Sc<sub>4</sub>As<sub>2</sub>SbSe in P2/m (under biaxial strain of +1.2% in the (001) plane) was studied in mBEEF, where its N(E) within ~0.2 eV of E<sub>F</sub> equals 0.291 states/eV per atom. Within r2SCAN+rVV10, Ba<sub>2</sub>Ca<sub>2</sub>Sb<sub>2</sub>F in I4/mmm is found to have an average partial charge on barium by Bader partitioning of 1.10 e, an average partial charge on calcium by Bader partitioning of 1.41 e, an average partial charge on antimony by Bader partitioning of -2.06 e and an average partial charge on fluorine by Bader partitioning of -0.91 e. Ba<sub>2</sub>TeSe in Pmmn was studied in r2SCAN with spin–orbit coupling, where its relaxation-time-normalized electrical conductivity of the undoped crystal parallel to the a axis at 900 K equals 0.00011 ×10¹⁸ per Ω m s, its relaxation-time-normalized electrical conductivity of the undoped crystal parallel to the b axis at 900 K equals 0.00014 ×10¹⁸ per Ω m s and its intrinsic c-axis conductivity normalised by the relaxation time τ at 900 K equals 9.6e-05 ×10¹⁸ per Ω m s. As on Si's site next to Te on Si's site in diamond cubic Si in Fd-3m was studied in DFT-HSE06 (remark: shallow levels aren't counted), where its highest stable charge state q<sub>max</sub> equals 2 e and its min. stable charge state equals 1 e. Within DFT-r2SCAN, FeNi6Cu in P-6m2 is found to have a single-crystal elastic constant C11 of 333 GPa, a single-crystal elastic constant C12 of 164 GPa, a single-crystal elastic constant C13 of 118 GPa, a single-crystal elastic constant C33 of 390 GPa and a single-crystal elastic constant C44 of 69.1 GPa. Ba<sub>4</sub>Al<sub>3</sub>Si<sub>5</sub> in P-6m2 was studied in DFT-r2SCAN, where its mean imaginary dielectric constant ε₂ due to interband transitions at wavelengths of 800 to 2500 nm equals 14. Hole transport in AgZnGaTe<sub>3</sub> in Cm was studied in HSE06 with spin–orbit coupling, where its peak τ-scaled power factor σS²/τ at 300 K under the constraint abs(S) ≥ 100 μV K⁻¹ equals 6.7 ×10¹⁰ W/(m K² s). Ti<sub>2</sub>AlC MAX phase in P6<sub>3</sub>/mmc was studied in DFT-r2SCAN, where its T<sub>c</sub> assuming an effective Coulomb repulsion μ* of 0.10 equals 0.00 K and its T<sub>c</sub> assuming an effective Coulomb repulsion μ* of 0.16 equals 0.00 K. Within DFT-r2SCAN, LaMg4Cu in P-62m is found to have a bulk modulus K of 46 GPa. CuNbF<sub>6</sub> in P-31c was studied in r2SCAN with spin–orbit coupling, where its magnitude of the valence-band spin splitting equals 0.00 meV, its valence-band spin-splitting coefficient α equals 0.00 eV Å, its spin-splitting energy ΔE (CB) equals 0.00 meV and its conduction-band spin-splitting constant α equals 0.00 eV Å. Within r2SCANh, B33 ZrNi in Cmcm is found to have a ΔE<sub>f</sub> of -0.5 eV atom⁻¹. In experiments on it, the formation enthalpy is -101 kJ/mol, or -0.5234 eV/atom (298 K, direct synthesis calorimetry). Mn<sub>2</sub>Fe<sub>2</sub>Co in R-3m was studied in MEAM (force field), where its frequency of the lowest Γ-point optical mode (negative values denote imaginary frequencies) equals 62.06 cm⁻¹.